r²SCAN predicts that Cs2CdV2O6Cl2 (#8) has a vibrational entropy at 50 K of 75 J/(mol K), a vibrational entropy at 100 K of 174 J/(mol K), a vibrational entropy at 200 K of 317 J/(mol K), a vibrational entropy at 298 K of 416 J/(mol K), a vibrational entropy at 600 K of 615 J/(mol K) and a vibrational entropy at 1000 K of 774 J/(mol K).

r2SCAN+rVV10 gives Rb5TlCl6 (#12) a vibrational entropy at 50 K of 119 J/(mol K), a vibrational entropy at 100 K of 269 J/(mol K), a vibrational entropy at 200 K of 458 J/(mol K), a vibrational entropy at 298 K of 575 J/(mol K), a vibrational entropy at 600 K of 781 J/(mol K) and a vibrational entropy at 1000 K of 934 J/(mol K).

r²SCAN predicts that Ac2O2Se (#164) has a vibrational entropy at 50 K of 19.0 J/(mol K), a vibrational entropy at 100 K of 56.5 J/(mol K), a vibrational entropy at 200 K of 117.5 J/(mol K), a vibrational entropy at 298 K of 161.0 J/(mol K), a vibrational entropy at 600 K of 243.5 J/(mol K) and a vibrational entropy at 1000 K of 306.5 J/(mol K).

r²SCAN gives A15 Nb3Pt a vibrational entropy at 50 K of 18.4 J/(mol K), a vibrational entropy at 100 K of 56.0 J/(mol K), a vibrational entropy at 200 K of 112.8 J/(mol K), a vibrational entropy at 298 K of 150.4 J/(mol K), a vibrational entropy at 600 K of 218.4 J/(mol K) and a vibrational entropy at 1000 K of 268.8 J/(mol K).

r2SCAN+U gives V2SiO5 (#70) a vibrational entropy at 50 K of 4.0 J/(mol K), a vibrational entropy at 100 K of 22.4 J/(mol K), a vibrational entropy at 200 K of 72.8 J/(mol K), a vibrational entropy at 298 K of 120.8 J/(mol K), a vibrational entropy at 600 K of 232.0 J/(mol K) and a vibrational entropy at 1000 K of 326.4 J/(mol K).

r2SCAN+U gives NiZrF6 (R-3) a vibrational entropy at 50 K of 16.0 J/(mol K), a vibrational entropy at 100 K of 56.8 J/(mol K), a vibrational entropy at 200 K of 136.8 J/(mol K), a vibrational entropy at 298 K of 199.2 J/(mol K), a vibrational entropy at 600 K of 324.8 J/(mol K) and a vibrational entropy at 1000 K of 424.0 J/(mol K).

r2SCAN+rVV10 predicts that Pb6LaO7Br (#63) has a vibrational entropy at 50 K of 98 J/(mol K), a vibrational entropy at 100 K of 216 J/(mol K), a vibrational entropy at 200 K of 393 J/(mol K), a vibrational entropy at 298 K of 519 J/(mol K), a vibrational entropy at 600 K of 764 J/(mol K) and a vibrational entropy at 1000 K of 951 J/(mol K).

r²SCAN gives BaMg4Ge3 (#123) a vibrational entropy at 50 K of 24.0 J/(mol K), a vibrational entropy at 100 K of 84.8 J/(mol K), a vibrational entropy at 200 K of 189.6 J/(mol K), a vibrational entropy at 298 K of 261.6 J/(mol K), a vibrational entropy at 600 K of 396.8 J/(mol K) and a vibrational entropy at 1000 K of 497.6 J/(mol K).

r2SCAN+rVV10 gives KSnAsS5 (#55) a vibrational entropy at 50 K of 39.2 J/(mol K), a vibrational entropy at 100 K of 97.6 J/(mol K), a vibrational entropy at 200 K of 195.2 J/(mol K), a vibrational entropy at 298 K of 264.0 J/(mol K), a vibrational entropy at 600 K of 396.8 J/(mol K) and a vibrational entropy at 1000 K of 496.8 J/(mol K).

r²SCAN gives lutetia (Lu2O3) (#167) a vibrational entropy at 50 K of 9.5 J/(mol K), a vibrational entropy at 100 K of 32.0 J/(mol K), a vibrational entropy at 200 K of 77.0 J/(mol K), a vibrational entropy at 298 K of 114.5 J/(mol K), a vibrational entropy at 600 K of 192.0 J/(mol K) and a vibrational entropy at 1000 K of 253.5 J/(mol K). In the lab, Lu2O3 (Ia-3) shows a standard entropy of 110 J/(mol K) (298.15 K, evaluated compilation).

r2SCAN+U gives iron dititanate (FeTi2O5) (#15) a vibrational entropy at 50 K of 5.6 J/(mol K), a vibrational entropy at 100 K of 27.2 J/(mol K), a vibrational entropy at 200 K of 85.6 J/(mol K), a vibrational entropy at 298 K of 140.0 J/(mol K), a vibrational entropy at 600 K of 259.2 J/(mol K) and a vibrational entropy at 1000 K of 356.0 J/(mol K).

r2SCAN+U predicts that CaFe4O6 (#63) has a vibrational entropy at 50 K of 9 J/(mol K), a vibrational entropy at 100 K of 44 J/(mol K), a vibrational entropy at 200 K of 138 J/(mol K), a vibrational entropy at 298 K of 218 J/(mol K), a vibrational entropy at 600 K of 389 J/(mol K) and a vibrational entropy at 1000 K of 525 J/(mol K).

r²SCAN gives InAl2P3 (#9) a vibrational entropy at 50 K of 12.0 J/(mol K), a vibrational entropy at 100 K of 39.6 J/(mol K), a vibrational entropy at 200 K of 97.2 J/(mol K), a vibrational entropy at 298 K of 144.0 J/(mol K), a vibrational entropy at 600 K of 239.4 J/(mol K) and a vibrational entropy at 1000 K of 313.8 J/(mol K).

r²SCAN gives NaCrSeS (R3m) a vibrational entropy at 50 K of 7.6 J/(mol K), a vibrational entropy at 100 K of 32.4 J/(mol K), a vibrational entropy at 200 K of 81.6 J/(mol K), a vibrational entropy at 298 K of 117.2 J/(mol K), a vibrational entropy at 600 K of 184.0 J/(mol K) and a vibrational entropy at 1000 K of 234.0 J/(mol K).

r2SCAN+U gives SrMnTeO6 (P312) a vibrational entropy at 50 K of 10.8 J/(mol K), a vibrational entropy at 100 K of 40.5 J/(mol K), a vibrational entropy at 200 K of 103.5 J/(mol K), a vibrational entropy at 298 K of 161.1 J/(mol K), a vibrational entropy at 600 K of 291.6 J/(mol K) and a vibrational entropy at 1000 K of 399.6 J/(mol K).

r2SCAN+rVV10 predicts that RbFeS2 (#15) has a vibrational entropy at 50 K of 21.6 J/(mol K), a vibrational entropy at 100 K of 54.4 J/(mol K), a vibrational entropy at 200 K of 104.8 J/(mol K), a vibrational entropy at 298 K of 139.6 J/(mol K), a vibrational entropy at 600 K of 206.0 J/(mol K) and a vibrational entropy at 1000 K of 256.4 J/(mol K).